Simulation summary

Mn₃B₄ (Immm) | r²SCAN+D4 | Mn spin magnetic moment ms: 2.42 μB [observed: ordered moment = 0.44 μB (orthorhombic, for Mn, 4.2 K, Mn II site)]
wolframite-type MnWO₄ | r²SCAN+D4 | Mn spin magnetic moment ms: 4.07 μB [observed: ordered moment = 4.5 μB (wolframite, monoclinic P2/c, for Mn, 9 K, neutron diffraction)]